HSE06 hybrid DFT run on barium titanium selenide (BaTiSe3) in No. 36 finished: calculated smallest direct gap = 0.05 eV, calculated electronic band gap E_g with SOC included = 0.12 eV, calculated min. direct gap (incl. SOC) = 0.12 eV; vs observed: BaTiSe3 (P31c): band gap 0.2 eV (lowest absorption edge in polarised infrared transmission)
HSE06 hybrid DFT run on Rb4K3O2I3 in No. 71 finished: calculated smallest direct gap = 2.07 eV, calculated electronic band gap E_g with SOC included = 2.07 eV, calculated min. direct gap (incl. SOC) = 2.07 eV
HSE06 hybrid DFT run on C11H10N2O3 in No. 11 finished: calculated smallest direct gap = 2.88 eV, calculated electronic band gap E_g with SOC included = 2.73 eV
r²SCANh run on GaAsO4 in No. 65 finished: calculated smallest direct gap = 2.70 eV, calculated density = 6.13 g/cc; vs observed: GaAsO4 (hexagonal, P3121): density 4.2 g/cm³
r²SCANh run on potassium gold tin sulfide (K2Au2SnS4) in No. 2 finished: calculated smallest direct gap = 2.99 eV
HSE06 hybrid DFT run on bismuth magnesium oxide (Bi2Mg4O9) in No. 165 finished: calculated smallest direct gap = 2.85 eV, calculated electronic band gap E_g with SOC included = 2.87 eV
HSE06 hybrid DFT run on lanthanum indium sulfide (LaInS3) in No. 11 finished: calculated smallest direct gap = 2.94 eV, calculated electronic band gap E_g with SOC included = 2.81 eV
HSE06 hybrid DFT run on Ge(TeO3)2 in No. 14 finished: calculated smallest direct gap = 5.45 eV, calculated electronic band gap E_g with SOC included = 5.30 eV, calculated min. direct gap (incl. SOC) = 5.38 eV
HSE06 hybrid DFT run on MgMn4Si8O22 in No. 1 finished: calculated smallest direct gap = 2.17 eV
r²SCAN+U run on barium cerium oxide (Ba2Ce2O5) in No. 12 finished: calculated smallest direct gap = 0.72 eV
HSE06 hybrid DFT run on C8H4KNO2 in No. 14 finished: calculated smallest direct gap = 3.81 eV, calculated electronic band gap E_g with SOC included = 3.81 eV
r²SCAN+rVV10 run on NaLiSrZnAs2 in No. 156 finished: calculated smallest direct gap = 0.37 eV
HSE06 hybrid DFT run on pyrochlore Y2Pt2O7 finished: calculated smallest direct gap = 3.61 eV, calculated electronic band gap E_g with SOC included = 3.08 eV, calculated min. direct gap (incl. SOC) = 3.31 eV
HSE06 hybrid DFT run on Rb3Ce2AcSe6 in C2/m finished: calculated smallest direct gap = 3.31 eV
HSE06 hybrid DFT run on KAl3(SO4)2(OH)6 in No. 166 finished: calculated smallest direct gap = 8.26 eV, calculated electronic band gap E_g with SOC included = 7.77 eV
HSE06 hybrid DFT run on Fr3KPo2 in No. 115 finished: calculated smallest direct gap = 1.79 eV, calculated electronic band gap E_g with SOC included = 1.25 eV, calculated min. direct gap (incl. SOC) = 1.27 eV
r²SCAN+U+rVV10 run on potassium cobalt bromide (K2CoBr4) in No. 11 finished: calculated smallest direct gap = 3.33 eV
HSE06 hybrid DFT run on Cs2(C6HO4Cl2)2(C6H2O4Cl2)·6H2O in No. 2 finished: calculated smallest direct gap = 2.04 eV, calculated electronic band gap E_g with SOC included = 2.04 eV
r2SCAN meta-GGA run on gallium tantalum oxide (GaTaO4) in No. 109 finished: calculated smallest direct gap = 2.94 eV, calculated electronic band gap E_g with SOC included = 2.93 eV; vs observed: GaTaO4 (P2/c): band gap 4.61 eV (powder, diffuse reflectance)
HSE06 hybrid DFT run on Cs2RuBr2Cl4 in I4/mmm finished: calculated smallest direct gap = 1.78 eV
HSE06 hybrid DFT run on cobalt iron rhodium oxide (CoFeRhO4) in No. 91 finished: calculated smallest direct gap = 2.61 eV
HSE06 hybrid DFT run on barium platinum sulfide (Ba2PtS3) in No. 71 finished: calculated smallest direct gap = 0.46 eV
HSE06 hybrid DFT run on monoclinic brownmillerite Ca2Co2O5 in No. 13 finished: calculated smallest direct gap = 2.42 eV
HSE06 hybrid DFT run on NH4(C2HO4)(C2H2O4)·2H2O in P-1 finished: calculated smallest direct gap = 4.98 eV, calculated electronic band gap E_g with SOC included = 4.99 eV; vs observed: optical gap 4.01 eV